With DFT (r2SCAN), we obtain for GaZn3Ti4 [Pmmm] a principal component of the electric field gradient at the gallium site of -6.77 ×10²¹ V/m², a η of the EFG at Ga of 0.03, a magnitude of e²qQ/h at the Ga site of 28.0 MHz and a highest ν_NQR(Ga) of 14.0 MHz.
Calculations on MoGaCuO5 [P4/nmm] with DFT (r2SCAN) yield a volume per atom of 14.2 Å³/atom.
Measurements on BaCoO3 (P63/mmc) find an ordered moment of 0.53 μB (for Co, by neutron diffraction, on a powder). Calculations on 2H-barium cobaltite [P63/mmc] with DFT (r2SCAN) (remark: the magnetic order is undecided) yield a largest site-resolved magnetic moment of 0.77 μ_B, a spontaneous magnetization of 0.18 T, an absolute spin polarisation at the Fermi level of 100 % and a magnetic energy difference ΔE = E_other − EFM (lowest-energy other order) of 2 meV per magnetic atom.
Calculations on the (010) surface of SrPt2InSb [P21/m] (6.8 Å film) with r2SCAN+SOC yield an E_surf of 0.90 J m⁻².
Calculations on C10H19N2O4P [P21] with r2SCAN+rVV10 yield an O 2p PDOS per atom integrated over occupied states of 4.6, a normalized first moment of the occupied O 2p projected density of states about the VBM of -3.51 eV, a N 2p PDOS per atom integrated over occupied states of 4.1 and a normalized first moment of the occupied N 2p projected density of states about the VBM of -3.89 eV.
Calculations on amorphous Co40Fe40Y20 with DFT (r2SCAN) (remark: a learned potential made the glass) yield a harmonic specific heat at 500 K of 0.382 J/(g K) and a harmonic specific heat at 600 K of 0.385 J/(g K).
With r2SCAN+rVV10, we obtain for MnYBa3S6 [R-3c] a Ba 5p PDOS per atom integrated over occupied states of 6.0, a normalized first moment of the occupied Ba 5p projected density of states about EF of -12.68 eV, an Y 4d PDOS per atom integrated over occupied states of 1.8, a Mn 3d PDOS per atom integrated over occupied states of 5.3, a normalized first moment of the occupied Mn 3d projected density of states about EF of -3.44 eV and a S 3p PDOS per atom integrated over occupied states of 5.1.
With r2SCAN+rVV10, we obtain for a Xe(100)/SnO2(100) stack a W_sep of 0.149 J m⁻², a minimum atom–atom distance between film and substrate of 3.33 Å and an interfacial dipole shift of -0.222 eV.
Calculations on the (10-14) surface of Pb2SeS [R-3m] with r2SCAN+rVV10 yield a surface ionization potential (IP) of 4.52 eV.
Calculations on ordered IrAsSe0.75S0.25 [R3] with hybrid DFT (HSE06) (remark: without LO-TO splitting) yield a highest-frequency Γ mode without LO–TO splitting of 371 1/cm.
Experimentally, CuGdS2 (P21/c) has a volume of 18.79 Å³/atom (diffraction). With DFT (r2SCAN), we obtain for CuGdS2 [P21/c] a volume per atom of 18.9 Å³/atom.
With DFT (r2SCAN), we obtain for AlY4Ge8 [Pmm2] an imaginary dielectric function ε2 (interband only) at 3 eV of 14 and an imaginary dielectric function ε2 (interband only) at 5 eV of 8.6.
Calculations on SnCrO4 [C2/m] with r2SCAN+U yield an rms displacement u_rms of O along [100] at T = 298 K of 0.078 Å, a r.m.s. amplitude of vibration of oxygen parallel to the b axis at 298 K of 0.070 Å and an rms vibrational amplitude of oxygen in the c direction at 298 K of 0.064 Å.
With r2SCAN+rVV10, we obtain for La2Si2I [Imma] a CIE L* of 69, a color coordinate a* of 3, a b* value of 9 and a C* of 10.
With r2SCAN with HSE06 band edges, we obtain for a Ti_Mg center in normal spinel magnesium orthotitanate [Fd-3m] (defect formation energy minimized over growth conditions) (remark: further charges may be stable) a formation energy at the VBM for charge state +2 of -7.45 eV and a formation energy at the VBM for charge state +1 of -3.88 eV.
Calculations on PbTl3K3Br8 [R-3m] with hybrid DFT (HSE06) yield a calculated band gap of 4.19 eV.
Calculations on Zr4O5N2 [Cc] (temperature: 300) with Boltzmann equation in PET-MAD, on a structure that the potential relaxed and DFT didn't yield a fractional contribution of the wave-like channel to κph at T = 300 K from the BTE using a machine-learning potential (MLP) of 25.08 %, a relative contribution of four-phonon processes to the scattering of heat-carrying modes at 300 K, from the Boltzmann transport equation with a machine-learned potential of 7.1 %, a Λ at κ_cum/κL = 0.5 (MLP-based phonon BTE, 300 K) of 62.1 nm, a lattice thermal conductivity κa at 300 K (Boltzmann transport, ML potential) of 4.05 W/mK, a lattice thermal conductivity along the b axis at 300 K from the Boltzmann transport equation with a machine-learning potential of 4.00 W/mK and a MLIP-based BTE lattice thermal conductivity along c at 300 K of 3.91 W/mK.
With DFT (r2SCAN), we obtain for the (10-10) surface plane of AlFe2 [P-3m1] (terminated by a half-occupied layer of Al over Fe) an E_vac − EF of 4.64 eV.
Calculations on SnAu11Sr [C2/m] with DFT (r2SCAN) yield a principal component of the electric field gradient at the strontium site of -1.18 ×10²¹ V/m², a η of the EFG at Sr of 0.69, a magnitude of e²qQ/h at the Sr site of 8.67 MHz, a highest ν_NQR(Sr) of 1.39 MHz, a principal component of the electric field gradient at the tin site of -13.7 ×10²¹ V/m² and a η of the EFG at Sn of 0.63.
With r2SCAN+rVV10, we obtain for CsNdCdTe3 [Cmcm] a root-mean-square displacement of Cs along one axis at 0 K of 0.052 Å, a root-mean-square displacement of Nd along one axis at 0 K of 0.040 Å, a root-mean-square displacement of Cd along one axis at 0 K of 0.046 Å and a root-mean-square displacement of Te along one axis at 0 K of 0.042 Å.
With r2SCAN+rVV10 with HSE06 band edges, we obtain for a Sc_Mg center in ordered MgBr0.5Cl1.5 [R-3m] (9e site (0.5, 0, 0)) a zero-phonon transition energy for hole capture by the q = 0 defect of 4.28 eV, a ⟨ħω⟩ (h⁺ capture, initial q = 0) of 31 meV and an emission peak energy for radiative hole capture in charge state 0 of 3.48 eV.
With r2SCANh, we obtain for Si4C3 [I213] a calculated smallest direct band-gap energy Eg,dir of 2.99 eV, a density ρ of 2.98 g/cm^3 and a decomposition energy (negative if stable) of 341 meV atom⁻¹.
With DFT (r2SCAN), we obtain for Ga2BiO6 [P42/mnm] a rigidity modulus of 62 GPa and a Young's modulus (Y) of 166 GPa.
With r2SCAN shifted to the HSE06 gap, we obtain for Gd2CuS2O14Te2 [P-1] a direct absorption onset at α = 1 μm⁻¹ of 4.68 eV, a calculated optical absorption onset relative to Eg of 0.31 eV, a direct absorption onset at α = 10 μm⁻¹ of 6.50 eV, a direct absorption coefficient at 589 nm of 0.00 per μm and a theoretical maximum power conversion efficiency of a 0.5 μm thick solar cell from direct absorption of 0.0 %.